Calculated properties

According to r²SCAN, potassium scandium molybdate (KScMo₂O₈) in P3̄m1 has a total magnetic moment per atom of 0.00 Bohr magnetons per atom.
According to PBEsol, Zn₃Rh₂Y in Pmma has a calculated bandgap of 0.00 eV.
At the PBE level, AuPt₄Ba₄Cs in Cmc2₁ (non-spin-polarized) shows a calculated bandgap of 0.00 eV.
According to r²SCAN, of the electrons alone, at long wavelengths, beryllium titanate (BeTiO₃) in R3c has a n of 2.346 and an optical birefringence of 0.109.
According to r²SCAN+rVV10, TcReTe₄ in P1̄ has a density of 8.51 g/cc and a cohesive energy per atom of 4.32 eV/atom.
At the PET-MAD, harmonic (on a structure that the potential relaxed and DFT didn't) level, PtZnC₂N₂ in Cmcm shows a MLIP-predicted lowest ω_opt(Γ) (< 0 if imaginary) of -6 cm⁻¹, an ω_max(Γ) (MLIP, no LO-TO splitting) of 2077 cm⁻¹, a minimum phonon frequency over cell-doubling q-points with a machine-learned interatomic potential (negative values denote imaginary frequencies) of -14 cm⁻¹, a most negative phonon frequency (MLIP, 0 if no imaginary modes) of -14 cm⁻¹ and a maximum phonon frequency (machine-learning potential) of 2077 cm⁻¹.
At the PBE level, SnPbLi₂ in P4/mmm shows a lattice constant a of 4.966 Å, a unit cell dimension c of 3.500 Å, a density of 6.538 g/cc, an average nearest-neighbor distance of 3.038 Å, a shortest Pb nearest-neighbour distance of 3.038 Å and a longest Pb bond length in the first coordination shell of 3.038 Å.
According to PBEsol, 6H-SiC in P63mc (-1.5% uniaxial strain along [0001]) (remark: without LO-TO splitting) has a highest-frequency Γ mode without LO–TO splitting of 958 cm⁻¹. Measurements on unstrained SiC (3-layer polytype, F-43m) find a highest zone-centre phonon of 795 cm⁻¹ (Raman).
At the PBE level, dicobalt phosphide (Co₂P) in Fm3̄m (remark: doubtful) shows a DOS within ~0.2 eV of EF of 0.537 states/eV per atom.
At the PBE+D3(BJ) level, In2GaAlN4 in I-4 shows a calculated largest energy gap near the Fermi level of 0.972 eV and a calculated E_gap (HOMO-LUMO) of 0.972 eV.
At the PBEsol level, GaBP₂ in P3m1 shows a C33 of 310.4 GPa, a C44 of 66.44 GPa, a VRH Poisson's ratio of 0.206, an empirically predicted hardness HV of 12.35 GPa, an isotropic aggregate VP of 7.620 km/s and an isotropic aggregate VS of 4.638 km/s.
According to r²SCAN, Ta₂SrN₄ in P2/m has a ΔHf of -1.25 eV/atom.
At the PW91 level, ordered Zr₀.₅Ti₀.₅O₂ in Pnc2 shows a calculated bandgap of 3.12 eV. Experimentally, Zr0.5Ti0.5O2 (alloy, Pbcn) has a band gap of 3.65 eV (diffuse reflectance at room temperature).
At the PBEsol level, zinc-blende Si₀.₅Ge₀.₅ in F4̄3m (at a pressure of 2 GPa) shows a directionally averaged hole effective mass (harmonic mean) of 0.152 m0.
According to at 0 K, the Pockels tensor, TiK₂S₃ in Cmcm has a largest clamped electro-optic coefficient of 0.00 pm/V, a best-direction ratio of clamped n³r to the dielectric constant along the field of 0.00 pm/V and a largest n³r at constant strain of 0.00 pm/V.
At the r²SCAN+rVV10 level, AlIn₃As₃Sb in Pmm2 shows a CBM effective mass of 0.04 m0.
According to r²SCAN+rVV10, Ni₄SrKAs₄ in Cmmm has a transport spin polarisation Pt (negative for minority spin) of 0.0 %, an RMS Fermi velocity vF,rms of 4.51 10⁵ m/s, an ωp,min over all directions of 2.33 eV, a product of bulk resistivity and electron mean free path of 14.1 10⁻¹⁶ Ω m², a ρ0λ along the optimal transport axis of 10.5 10⁻¹⁶ Ω m² and a resistivity times electron mean free path along the axis where the product is largest of 34.3 10⁻¹⁶ Ω m².
At the HSE06 defect energies in mass-action equilibrium level, a crystal of CuScO₂ with magnesium doping of 10^19.8 per cm³, thermally annealed at 400 °C following 1100 °C growth at anion share 0.45 and copper share 1 under hydrogen at 10^−2 bar (remark: hydrogen from H2 or its compound with the anion, whichever gives it the lower chemical potential) shows a log₁₀(p/cm⁻³) of 18.92.
According to MACE-MPA-0 (machine-learned potential), body-centered cubic potassium has a mean atomic volume of 74.8 Å3/atom. In experiments on K (Im-3m), the volume is 71.77 Å³/atom (66 K, diffraction).
According to r²SCAN+U, NaFeSO₄F in C2/c has a mean atomic volume of 12.0 Å3/atom.
According to PBEsol, Al₆ScLi in Fm3̄m has a ΔHf of -0.29 eV/atom.
According to r²SCAN, R-phase nitinol in P3̄ has a mean atomic volume of 13.3 Å3/atom. Experimentally, it has a volume of 13.66 Å³/atom (diffraction).
At the PBE+D3(BJ) level, 1T-PtSe2 in P-3m1 (-2% uniaxial strain along [0001]) (remark: without LO-TO splitting) shows a highest-frequency Γ mode without LO–TO splitting of 216 cm⁻¹.
According to r²SCAN+rVV10, SnCrRbSe₄ in Pm has a CBM effective mass of 0.58 m0.